## B2 Mg1 (I4_1/amd)
linear response in r2SCAN results
electron-phonon coupling strength: 0.36
experiment: B2 Mg1 (P6/mmm): electron–phonon coupling constant = 0.89 (polycrystal, 87.7% dense, by McMillan's formula, McMillan formula with Tc = 39 K)

## Nb1 O1 (Pm-3m)
linear response in r2SCAN results
electron-phonon coupling strength: 0.52

## Al2 La2 Zn15 (R-3m)
linear response in r2SCAN results
electron-phonon coupling strength: 0.26

## CeCo4B4-type HoRh4B4
linear response in r2SCAN results
electron-phonon coupling strength: 1.09